First-principles data

Within r2SCAN meta-GGA, Ba4Ta3O8N2 (I4/mmm) is found to have a theoretical density of 8.11 g/cm3, a cohesive energy per atom of 6.60 eV/atom and a density of states at the Fermi level of 0.11 per eV per atom.
calcite-type aluminium orthoborate was studied in DFT (PBEsol), where its calculated band-gap energy equals 5.76 eV.
Within DFT (PBE), PbCP2H5I3 (Amm2) is found to have a lowest zone-centre optic mode frequency (negative when imaginary) of -762.2 1/cm.
Within r2SCAN meta-GGA, LiOsO3 (Pnnm) is found to have a theoretical density of 8.33 g/cm3, an energy above the convex hull of competing phases of 26 meV atom⁻¹ and a cohesive energy per atom of 5.14 eV/atom.
InAl2N2Sb (I-4m2) was studied in PET-OMAD-S (machine-learned potential) (remark: without LO-TO splitting), where its maximum zone-center phonon frequency (no LO-TO splitting) equals 583 1/cm.
Rb2Lu2TeS3 (R3m) was studied in r²SCAN+rVV10, where its formation enthalpy equals -1.96 eV/atom.
wurtzite zinc(II) sulfide (uniaxially strained by -3% along [0001], zero transverse strain) was studied in r2SCAN meta-GGA, where its orientationally averaged effective hole mass (harmonic average) equals 0.454 m0. As measured, unstrained ZnS (P63mc) has a hole mass of 1.4 m_e (along c, top).
Within r2SCAN meta-GGA, Cd2(HCO2)3(OH) (P1) is found to have a mean atomic volume of 11.7 Å3/atom.
CoMnSiO4 (Cc) was studied in r²SCAN+U, where its theoretical density equals 4.10 g/cm3.
Within r²SCAN+D4, C7H4NCl (P1) is found to have a mean atomic volume of 11.7 Å3/atom.
VFeP (Pnma) was studied in DFT (PBE), where its elastic shear modulus equals 132.1 GPa and its modulus of elasticity in tension equals 336 GPa.
Within harmonic phonons (r²SCAN+U, with PBEsol+U's Born charges), ferrous fluoride (Pbca) is found to have a lowest q = 0 optical phonon wavenumber at the r2SCAN+U level (negative for an unstable mode) of 82 1/cm, a r2SCAN+U maximum zone-center phonon frequency without the nonanalytic correction of 517 1/cm, a lowest phonon frequency at cell-doubling wave vectors (r2SCAN+U, negative if imaginary) of 45 1/cm, a wavenumber of the largest imaginary mode at the r²SCAN+U level (written as negative, 0 if absent) of 0 1/cm, a maximum phonon frequency (r2SCAN+U) of 519 1/cm and a r²SCAN+U mean phonon frequency ⟨ω⟩ of 256 1/cm. When FeF2 (P42/mnm) is measured, the highest zone-centre phonon is 494 cm⁻¹ (Raman).
Hf4NiPt (P4/nbm) was studied in DFT (PBE), where its bulk modulus B equals 143 GPa.
Within PBE+D3(BJ), a nanosheet of ReSSe (P-1) (2L) is found to have a cleavage energy of 0.51 J m-2.
SrGa (Pm-3m) was studied in r2SCAN meta-GGA, where its mean atomic volume equals 29.6 Å3/atom.
mercury(I) tungstate (C2/c) was studied in r2SCAN meta-GGA, where its theoretical density equals 9.39 g/cm3, its energy above the convex hull of competing phases equals -29 meV atom⁻¹ and its cohesive energy per atom equals 4.39 eV/atom.
WMo2S3Se3 (Cm) was studied in PBE+D3(BJ), where its mean atomic volume equals 18.6 Å3/atom.
NaLiTaNbS6 (R3) was studied in optB88-vdW (remark: doubtful: the cell and its end members may not have kept one structure), where its mixing energy relative to Li2TaNbS6 and Na2TaNbS6 in the R3 structure equals 14.17 meV atom⁻¹.
Cu2GaAlSe4 (I-4) was studied in HSE06 hybrid DFT, where its calculated direct band gap equals 1.83 eV.
Within GFN1-xTB (tight binding), zinc-blende AlAs (F-43m) (+0.75% biaxial strain in the (110) plane) is found to have a lowest zone-centre optic mode frequency (negative when imaginary) of 329.5 1/cm.
CsCl-type MgPd (Pm-3m) (+1% biaxial strain in the (001) plane) was studied in r2SCAN meta-GGA, where its avg. in-plane stress (+ = tension) equals -1.555 GPa.
NaLaTi2O6 (P4/mmm) was studied in LDA+U (remark: doubtful), where its electron band mass equals 0.68 m0.
InB7N8 (Imm2) was studied in DFT-LDA, where its density of states N(E) averaged over approximately E_F ± 0.4 eV equals 0.042 states/eV per atom.
Within SCAN, zinc-blende ZnO is found to have a calculated band-gap energy of 1.06 eV. Measurements on ZnO (F-43m) find a band gap of 3.27 eV (zinc blende).